Experimental results

ErMo6Se8 (rhombohedral, R-3, Z = 3, hexagonal axes) | lab-measured | volume of the conventional unit cell 902 Å³
Mo3Se4 (R-3, hexagonal axes, 42 atoms per cell, diffraction) | lab-measured | volume of the conventional unit cell 884 Å³
Y3Ga5O12 (garnet, Ia-3d, 160 atoms per cell) | lab-measured | volume of the conventional unit cell 1860 Å³
BiPt (P63/mmc, 4 atoms per cell, 295 K, powder X-ray diffraction) | lab-measured | volume of the conventional unit cell 89 Å³
EuCu4As2 (R-3m, hexagonal axes, 21 atoms per cell) | lab-measured | volume of the conventional unit cell 351 Å³
C6H8O4S (P212121, 76 atoms per cell, 293 K, diffraction) | lab-measured | volume of the conventional unit cell 726 Å³
Zr (P63/mmc, 2 atoms per cell, diffraction) | lab-measured | volume of the conventional unit cell 47 Å³
CoTe (NiAs type, P63/mmc, 4 atoms per cell) | lab-measured | volume of the conventional unit cell 70 Å³
Mn3GaC (antiperovskite, Pm-3m, 5 atoms per cell) | lab-measured | volume of the conventional unit cell 59 Å³
EuPo (Fm-3m, Z = 4, diffraction) | lab-measured | volume of the conventional unit cell 304 Å³
UNi2 (C14, P63/mmc, Z = 4) | lab-measured | volume of the conventional unit cell 176 Å³
GdRhIn5 (P4/mmm, Z = 1, single crystal, single-crystal X-ray diffraction) | lab-measured | volume of the conventional unit cell 158 Å³
SiV3 (A15, Pm-3n, Z = 2, with 1.3% Fe, Mn) | lab-measured | volume of the conventional unit cell 105 Å³
Pr2Fe17C3 (R-3m, hexagonal axes, Z = 3) | lab-measured | volume of the conventional unit cell 845 Å³
PrPd2Si2 (ThCr2Si2-type tetragonal, I4/mmm, 10 atoms per cell, powder X-ray diffraction) | lab-measured | volume of the conventional unit cell 176 Å³
PrInAg2 (Fm-3m, 16 atoms per cell) | lab-measured | volume of the conventional unit cell 354 Å³